First-principles data

crystal & symmetry & case & method & remark & result & experiment \\
\hline
PrErH$_{2}$Cl$_{4}$ & P$\bar{6}$m2 & native erbium interstitial (Er$_{i}$) & r²SCAN+rVV10 with HSE06 band edges & further charges may be stable; 4f levels left out & (3+/2+) thermodynamic transition level above the valence band edge 2.89 eV; (3+/2+) thermodynamic transition level below the conduction band edge 2.11 eV; (2+/1+) thermodynamic transition level above the valence band edge 3.84 eV; (2+/1+) thermodynamic transition level below the conduction band edge 1.16 eV & - \\
K2Fe4Cm2O11 & Cmmm & - & HSE06 & - & largest absolute value of the integrated magnetization in a Cm atomic sphere 6.55 Bohr magnetons; size of the largest magnetic moment inside any iron atomic sphere 3.71 Bohr magnetons; size of the largest magnetic moment inside any oxygen atomic sphere 0.12 Bohr magnetons & - \\
tin monosulfide (SnS) & P2$_{1}$2$_{1}$2$_{1}$ & (100) face, Sn-terminated, with Sn and S beneath, from the bulk band edges & HSE06 & - & surface electron affinity χ 3.62 eV & SnS (orthorhombic (GeS-type, Pnma)): surface electron affinity 3.78 eV ((100) face, photoemission plus optical absorption) \\
RbMgSb & P4/nmm & - & LDA & - & lowest optical phonon frequency at Γ (imaginary shown as negative) 63.82 cm-1 & - \\
MgTlF$_{3}$ fluoroperovskite & - & at 2 GPa & PBEsol & - & mean atomic volume 13.2 Å^3/atom & - \\
silica (SiO$_{2}$) & I$\bar{4}$ & - & r²SCAN with spin–orbit coupling & - & spin splitting ΔE$_{VB}$ 0.00 meV; conduction-band spin splitting 0.00 meV & - \\
AgBiCuF$_{6}$ & C2/c & - & r²SCAN & - & a-axis electron effective mass 6.7 m_0 & - \\
AgHg(SO4)2 & C2/m & - & r²SCAN & - & distance between the nearest sulfur and oxygen atoms 1.44 Å; distance between the nearest silver and oxygen atoms 2.22 Å; distance between the nearest mercury and oxygen atoms 2.33 Å & - \\
YMgAu$_{2}$ (110) surface & Fm$\bar{3}$m & YMgAu$_{2}$-terminated, with YMgAu$_{2}$ beneath & r²SCAN & - & Y surface-atom displacement along the outward normal, referenced to the slab center 0.08 Å; Mg surface-atom displacement along the outward normal, referenced to the slab center -0.09 Å; Au surface-atom displacement along the outward normal, referenced to the slab center -0.13 Å & - \\
CdLa$_{2}$SiO$_{6}$ & R$\bar{3}$ & - & PBEsol & - & lowest optical phonon frequency at Γ (imaginary shown as negative) 91.45 cm-1 & - \\
CrSn$_{2}$F$_{11}$ & Iba2 & - & r²SCAN+U & - & magnetic moment 0.21 μB/atom & - \\
LiPd$_{2}$Sn$_{2}$ & P$\bar{3}$m1 & - & r²SCAN & - & electric field gradient V$_{zz}$ at Li 0.14 ×10²¹ V/m²; asymmetry parameter η of the Li EFG tensor 0.00; Li quadrupolar coupling magnitude 0.134 MHz; highest-frequency Li NQR line 0.067 MHz; electric field gradient V$_{zz}$ at Sn -13.5 ×10²¹ V/m²; asymmetry parameter η of the Sn EFG tensor 0.00 & - \\